First-principles data

## rhombohedral AgInSe2 in R-3m, no. 166
r2SCAN meta-GGA results
equilibrium volume at room temperature: 23.04 Å³/atom
theoretical density at a temperature of 300 K: 6.86 g cm⁻³
B_static: 66 GPa
K(T = 0 K): 65 GPa
K(T = 300 K): 60 GPa
constant-pressure heat capacity at room temperature: 102.8 J/(mol K)
experiment: AgInSe2 (chalcopyrite, I-42d): density = 5.82 g/cm³ (298 K), bulk modulus = 42 GPa; AgInSe2 (I-42d): volume = 27.27 Å³/atom (diffraction)

## C40 TaGe2
r2SCAN meta-GGA results
equilibrium volume at room temperature: 16.19 Å³/atom
theoretical density at a temperature of 300 K: 11.16 g cm⁻³
B_static: 162 GPa
K(T = 0 K): 159 GPa
K(T = 300 K): 156 GPa
constant-pressure heat capacity at room temperature: 72.6 J/(mol K)
experiment: volume = 15.79 Å³/atom (diffraction), density = 11.392 g/cm³ (CrSi2 type, X-ray density)

## tetragonal BaAu2O4 in I41/a, no. 88
r2SCAN meta-GGA results
equilibrium volume at room temperature: 15.52 Å³/atom
theoretical density at a temperature of 300 K: 9.10 g cm⁻³
B_static: 98 GPa
K(T = 0 K): 96 GPa
K(T = 300 K): 94 GPa
constant-pressure heat capacity at room temperature: 140.7 J/(mol K)
experiment: volume = 15.14 Å³/atom (diffraction)

## monoclinic Ca3TeO6 in P21/c, no. 14
r2SCAN meta-GGA results
equilibrium volume at room temperature: 13.14 Å³/atom
theoretical density at a temperature of 300 K: 4.35 g cm⁻³
B_static: 125 GPa
K(T = 0 K): 122 GPa
K(T = 300 K): 119 GPa
constant-pressure heat capacity at room temperature: 196 J/(mol K)

## rhombohedral Mn3WO6 in R-3, no. 148
r²SCAN+U results
equilibrium volume at room temperature: 12.12 Å³/atom
theoretical density at a temperature of 300 K: 6.09 g cm⁻³
B_static: 136 GPa
K(T = 0 K): 132 GPa
K(T = 300 K): 128 GPa
constant-pressure heat capacity at room temperature: 204 J/(mol K)
experiment: volume = 11.96 Å³/atom (diffraction)

## Ca6Al7O16 in I-43d
r2SCAN meta-GGA results
equilibrium volume at room temperature: 15.03 Å³/atom
theoretical density at a temperature of 300 K: 2.61 g cm⁻³
B_static: 105 GPa
K(T = 0 K): 102 GPa
K(T = 300 K): 101 GPa
constant-pressure heat capacity at room temperature: 528 J/(mol K)
experiment: volume = 14.79 Å³/atom (diffraction)

## baddeleyite (ZrO2)
r2SCAN meta-GGA results
equilibrium volume at room temperature: 11.91 Å³/atom
theoretical density at a temperature of 300 K: 5.72 g cm⁻³
B_static: 180 GPa
constant-pressure heat capacity at room temperature: 57.0 J/(mol K)
gravimetric heat capacity (T = 300 K): 0.463 J g⁻¹ K⁻¹
experiment: volume = 11.72 Å³/atom (diffraction), density = 5.7 g/cm³ (monoclinic), bulk modulus = 210 GPa (ZrO2 type, 7-coordinated), heat capacity = 56.1 J/(mol K) (baddeleyite, 298 K)

## α-Pt2Si
r2SCAN meta-GGA results
equilibrium volume at room temperature: 15.58 Å³/atom
theoretical density at a temperature of 300 K: 14.86 g cm⁻³
B_static: 224 GPa
K(T = 0 K): 222 GPa
K(T = 300 K): 219 GPa
constant-pressure heat capacity at room temperature: 70.5 J/(mol K)
experiment: volume = 15.49 Å³/atom (diffraction), density = 16.268 g/cm³ (X-ray)

## cubic ordered ZnTe0.75Se0.25 in P-43m, no. 215
r²SCAN+rVV10 results
equilibrium volume at room temperature: 26.88 Å³/atom
theoretical density at a temperature of 300 K: 5.58 g cm⁻³
B_static: 56 GPa
K(T = 0 K): 55 GPa
K(T = 300 K): 54 GPa
constant-pressure heat capacity at room temperature: 48.2 J/(mol K)

## pyrochlore La2Zr2O7
r2SCAN meta-GGA results
equilibrium volume at room temperature: 14.54 Å³/atom
theoretical density at a temperature of 300 K: 5.94 g cm⁻³
B_static: 170 GPa
K(T = 0 K): 166 GPa
K(T = 300 K): 163 GPa
constant-pressure heat capacity at room temperature: 228 J/(mol K)
experiment: volume = 14.35 Å³/atom (diffraction), density = 6.0941 g/cm³ (pyrochlore, ceramic, theoretical density from XRD cell, X-ray lattice parameter), bulk modulus = 168 GPa (powder, synchrotron XRD in a diamond anvil cell)

## rhombohedral SnS2 in R-3m, no. 166
r²SCAN+rVV10 results
equilibrium volume at room temperature: 23.36 Å³/atom
theoretical density at a temperature of 300 K: 4.33 g cm⁻³
B_static: 25 GPa
K(T = 0 K): 24 GPa
K(T = 300 K): 22 GPa
constant-pressure heat capacity at room temperature: 68.1 J/(mol K)
experiment: SnS2 (P-3m1): bulk modulus = 27.9 GPa, heat capacity = 70.1 J/(mol K) (298.15 K); SnS2 (berndtite, P-3m1): density = 4.5 g/cm³ (synthetic)

## hexagonal Co3Ru in P-6m2, no. 187
r2SCAN meta-GGA results
equilibrium volume at room temperature: 11.73 Å³/atom
theoretical density at a temperature of 300 K: 9.83 g cm⁻³
B_static: 240 GPa
K(T = 0 K): 234 GPa
K(T = 300 K): 226 GPa
constant-pressure heat capacity at room temperature: 99.2 J/(mol K)

## orthorhombic Cu3Ge
r2SCAN meta-GGA results
equilibrium volume at room temperature: 12.60 Å³/atom
theoretical density at a temperature of 300 K: 8.68 g cm⁻³
B_static: 143 GPa
K(T = 0 K): 140 GPa
K(T = 300 K): 132 GPa
constant-pressure heat capacity at room temperature: 100.4 J/(mol K)

## tetragonal ordered In0.5Al0.5P in I-42d, no. 122
r2SCAN meta-GGA results
equilibrium volume at room temperature: 23.07 Å³/atom
theoretical density at a temperature of 300 K: 3.67 g cm⁻³
B_static: 79 GPa
K(T = 0 K): 78 GPa
K(T = 300 K): 77 GPa
constant-pressure heat capacity at room temperature: 43.2 J/(mol K)

## CrB-type YSi in Cmcm, no. 63
r2SCAN meta-GGA results
equilibrium volume at room temperature: 21.96 Å³/atom
theoretical density at a temperature of 300 K: 4.42 g cm⁻³
B_static: 93 GPa
K(T = 0 K): 91 GPa
K(T = 300 K): 90 GPa
constant-pressure heat capacity at room temperature: 47.0 J/(mol K)
experiment: density = 4.54 g/cm³ (BCr type)

## triclinic ordered Hf0.75Zr0.25O2 in P1, no. 1
r2SCAN meta-GGA results
equilibrium volume at room temperature: 11.30 Å³/atom
theoretical density at a temperature of 300 K: 9.24 g cm⁻³
B_static: 219 GPa
K(T = 0 K): 212 GPa
K(T = 300 K): 207 GPa
constant-pressure heat capacity at room temperature: 57.3 J/(mol K)

## 2H-GaS
r²SCAN+rVV10 results
equilibrium volume at room temperature: 21.75 Å³/atom
theoretical density at a temperature of 300 K: 3.89 g cm⁻³
B_static: 27 GPa
K(T = 0 K): 26 GPa
K(T = 300 K): 24 GPa
constant-pressure heat capacity at room temperature: 44.8 J/(mol K)
experiment: volume = 21.57 Å³/atom (diffraction), density = 3.86 g/cm³ (298 K), bulk modulus = 37 GPa, heat capacity = 46 J/(mol K) (298.15 K)

## α-Ta5Si3
r2SCAN meta-GGA results
equilibrium volume at room temperature: 15.89 Å³/atom
theoretical density at a temperature of 300 K: 12.92 g cm⁻³
B_static: 229 GPa
K(T = 0 K): 227 GPa
K(T = 300 K): 224 GPa
constant-pressure heat capacity at room temperature: 180.0 J/(mol K)
experiment: volume = 15.44 Å³/atom (diffraction), density = 13.06 g/cm³ (X-ray), heat capacity = 181.34 J/(mol K) (298.15 K)

## CaF2-type NiSi2
r2SCAN meta-GGA results
equilibrium volume at room temperature: 13.17 Å³/atom
theoretical density at a temperature of 300 K: 4.83 g cm⁻³
B_static: 162 GPa
K(T = 0 K): 158 GPa
K(T = 300 K): 155 GPa
constant-pressure heat capacity at room temperature: 65.4 J/(mol K)
experiment: volume = 13.17 Å³/atom (diffraction), density = 4.83 g/cm³

## hexagonal CaZn5 in P6/mmm, no. 191
r2SCAN meta-GGA results
equilibrium volume at room temperature: 17.36 Å³/atom
theoretical density at a temperature of 300 K: 5.85 g cm⁻³
B_static: 72 GPa
K(T = 0 K): 70 GPa
K(T = 300 K): 66 GPa
constant-pressure heat capacity at room temperature: 150.6 J/(mol K)

## rhombohedral Y3ScO6 in R-3, no. 148
r2SCAN meta-GGA results
equilibrium volume at room temperature: 14.24 Å³/atom
theoretical density at a temperature of 300 K: 4.76 g cm⁻³
B_static: 155 GPa
K(T = 0 K): 152 GPa
K(T = 300 K): 150 GPa
constant-pressure heat capacity at room temperature: 201 J/(mol K)

## rhombohedral Sr3ScRhO6 in R-3c, no. 167
r2SCAN meta-GGA results
equilibrium volume at room temperature: 13.76 Å³/atom
theoretical density at a temperature of 300 K: 5.56 g cm⁻³
B_static: 124 GPa
K(T = 0 K): 120 GPa
K(T = 300 K): 117 GPa
constant-pressure heat capacity at room temperature: 228 J/(mol K)

## luzonite-type In0.25Ga0.75P
r2SCAN meta-GGA results
equilibrium volume at room temperature: 21.71 Å³/atom
theoretical density at a temperature of 300 K: 4.28 g cm⁻³
B_static: 82 GPa
K(T = 0 K): 80 GPa
K(T = 300 K): 80 GPa
constant-pressure heat capacity at room temperature: 44.2 J/(mol K)

## tetragonal MgPt5As in P4/mmm, no. 123
r2SCAN meta-GGA results
equilibrium volume at room temperature: 16.02 Å³/atom
theoretical density at a temperature of 300 K: 15.91 g cm⁻³
B_static: 201 GPa
K(T = 0 K): 198 GPa
K(T = 300 K): 193 GPa
constant-pressure heat capacity at room temperature: 171.5 J/(mol K)

## orthorhombic CaAg2 in Imma, no. 74
r2SCAN meta-GGA results
equilibrium volume at room temperature: 23.43 Å³/atom
theoretical density at a temperature of 300 K: 6.04 g cm⁻³
B_static: 54 GPa
K(T = 0 K): 53 GPa
K(T = 300 K): 50 GPa
constant-pressure heat capacity at room temperature: 75.6 J/(mol K)
experiment: volume = 23.05 Å³/atom (diffraction)

## Sc3GaO6 in R-3
r2SCAN meta-GGA results
equilibrium volume at room temperature: 11.48 Å³/atom
theoretical density at a temperature of 300 K: 4.35 g cm⁻³
B_static: 189 GPa
K(T = 0 K): 184 GPa
K(T = 300 K): 182 GPa
constant-pressure heat capacity at room temperature: 191 J/(mol K)

## tetragonal GaO in P41212, no. 92
r2SCAN meta-GGA results
equilibrium volume at room temperature: 16.11 Å³/atom
theoretical density at a temperature of 300 K: 4.42 g cm⁻³
B_static: 98 GPa
K(T = 0 K): 97 GPa
K(T = 300 K): 97 GPa
constant-pressure heat capacity at room temperature: 39.0 J/(mol K)

## orthorhombic FeB in Cmcm, no. 63
r2SCAN meta-GGA results
equilibrium volume at room temperature: 8.15 Å³/atom
theoretical density at a temperature of 300 K: 6.79 g cm⁻³
B_static: 254 GPa
K(T = 0 K): 246 GPa
K(T = 300 K): 242 GPa
constant-pressure heat capacity at room temperature: 37.0 J/(mol K)
experiment: FeB (Pnma): volume = 8.23 Å³/atom (300 K, diffraction), density = 6.71 g/cm³ (X-ray density), bulk modulus = 248 GPa (powder, X-ray diffraction in a diamond anvil cell to 24 GPa), heat capacity = 50.21 J/(mol K) (298.15 K)

## β-Ga2O3 in C2/m
r2SCAN meta-GGA results
equilibrium volume at room temperature: 10.60 Å³/atom
theoretical density at a temperature of 300 K: 5.87 g cm⁻³
B_static: 181 GPa
K(T = 0 K): 177 GPa
K(T = 300 K): 176 GPa
constant-pressure heat capacity at room temperature: 92.5 J/(mol K)
experiment: volume = 10.44 Å³/atom (273 K, diffraction), density = 5.9 g/cm³ (β), bulk modulus = 185 GPa (β, Voigt average from measured single-crystal stiffnesses), heat capacity = 91.8 J/(mol K) (298 K)

## orthorhombic Sc2Se3 in Fddd, no. 70
r2SCAN meta-GGA results
equilibrium volume at room temperature: 24.54 Å³/atom
theoretical density at a temperature of 300 K: 4.42 g cm⁻³
B_static: 52 GPa
K(T = 0 K): 51 GPa
K(T = 300 K): 49 GPa
constant-pressure heat capacity at room temperature: 119.0 J/(mol K)
experiment: density = 4.55 g/cm³ (Sc2S3 type, orthorhombic, 298 K)

## cristobalite-type BAsO4 in I-4
r2SCAN meta-GGA results
equilibrium volume at room temperature: 11.57 Å³/atom
theoretical density at a temperature of 300 K: 3.58 g cm⁻³
B_static: 56 GPa
K(T = 0 K): 54 GPa
K(T = 300 K): 54 GPa
constant-pressure heat capacity at room temperature: 87.6 J/(mol K)
experiment: volume = 11.26 Å³/atom (diffraction), density = 3.642 g/cm³ (tetragonal, calculated from X-ray cell), bulk modulus = 49 GPa (powder, high-pressure X-ray diffraction)

## tetragonal FeGa3 in P42/mnm, no. 136
r2SCAN meta-GGA results
equilibrium volume at room temperature: 15.68 Å³/atom
theoretical density at a temperature of 300 K: 7.02 g cm⁻³
B_static: 117 GPa
K(T = 0 K): 115 GPa
K(T = 300 K): 113 GPa
constant-pressure heat capacity at room temperature: 93.2 J/(mol K)
experiment: volume = 16.12 Å³/atom (diffraction)